Reported measurements

Q: What cell volume V has been measured for CsBr (Pm-3m, 2 atoms per cell, 298 K)?
A: 79.51 Å³, or 39.75 Å³ per atom.

Q: What cell volume V has been measured for LaRh2 (Fd-3m, Z = 8, diffraction)?
A: 447.2 Å³, or 18.63 Å³ per atom.